Calculated properties

[PBEsol] Pb2Li2KCl8 [#2]: formation enthalpy = -1.36 eV/atom
[mBEEF] Sn2ZnMgP4O16 [#12] (remark: doubtful: it includes the strain energy of another functional's geometry): formation enthalpy = -2.38 eV/atom
[vdW-DF-cx] δ-PbCsI3 [#62]: formation enthalpy = -1.05 eV/atom [measured: formation enthalpy = -538.9 kJ/mol, or -1.117 eV/atom (solution calorimetry in DMSO)]
[PBEsol] Zn2CdMg2S5 [#160]: formation enthalpy = -1.01 eV/atom
[PET-OMAD-S (machine-learned potential)] TiPt2Al [Fm-3m]: formation enthalpy = -0.92 eV/atom
[HSE06] AuInSn2 [P4mm] (remark: doubtful: it relaxed to a cell whose proportions differ from the given one's by over 8%): formation enthalpy = 0.02 eV/atom
[r2SCAN+rVV10] Cs3Cd2Br7 [I4/mmm]: formation enthalpy = -1.58 eV/atom
[r2SCAN] Pa2H2SeS [#164]: formation enthalpy = -1.24 eV/atom